Computed values

Task: estimate the HSE06 result for potassium arsenide (K2As) in R-3m.
Answer: theoretical band-gap energy 0.44 eV

Task: estimate the r2SCAN+rVV10 result for palladium lead germanide (Pd2Pb2Ge) in Cmc21.
Answer: formation energy per atom -0.29 eV atom⁻¹

Task: estimate the PBEsol result for zirconium tin selenide (Zr5Sn3Se) in P63/mcm.
Answer: cell volume per atom 21.0 A^3/atom

Q: What does r2SCAN give for AsPa2Se in R-3m?
A: The shear modulus is 33 GPa and the E-modulus is 90 GPa.

As measured, BaAlSiH (P3m1) has a = 4.309 Å (powder).
Task: estimate the PBEsol result for BaAlSiH in P3m1.
Answer: lattice parameter a 4.299 Å, lattice parameter c 5.086 Å, mass density 3.945 g/cc, mean nearest-neighbour (NN) spacing 2.140 Å and mean Ba–neighbor distance (3 nearest neighbors) 2.558 Å

Task: estimate the r2SCAN result for Mg2NiH4 in Fddd.
Answer: magnetic moment 0.00 μB/atom

Task: estimate the r2SCAN result for titanium chromium arsenide (TiCrAs) in P-62m.
Answer: mass density 6.48 g/cc, formation energy with respect to competing phases 82 meV per atom, cohesion energy 4.31 eV atom⁻¹ and density of states at the Fermi energy 0.68 per eV per atom

Task: estimate the PET-MAD-S 1.6 (machine-learned potential) result for AlAsNP in Pmm2 (remark: without LO-TO splitting).
Answer: top zone-centre optical mode 711 1/cm

Measurements on CTi (Fm-3m) find a linear thermal expansion coefficient of 7.7 10⁻⁶/K (NaCl type, 298 to 1273 K).
Task: estimate the PBEsol, quasi-harmonic to first order result for rock-salt CTi in Fm-3m.
Answer: average linear thermal expansion coefficient at room temperature (PBEsol) 5.7 ppm/K, average linear thermal expansion coefficient from 300 to 1000 K calculated with PBEsol 7.3 ppm/K, average Grüneisen parameter at room temperature (PBEsol) 1.56 and isochoric thermal pressure coefficient at room temperature calculated with the PBEsol functional 4.42 MPa/K

Q: What does r2SCAN+U give for cobalt oxide (Co5O6) in C2/m?
A: The spontaneous magnetization is 0.10 T.

Q: What does PBE+D3(BJ) give for a 2D slab of HfNPPb in R3m (layer count 2)?
A: The energy of cleavage is 0.73 J/m2.

Q: What does PBE give for SmPdGa3 intermetallic in I4mm?
A: The mass density is 7.89 g/cc, the formation energy with respect to competing phases is 18 meV per atom and the density of states at the Fermi energy is 0.41 per eV per atom.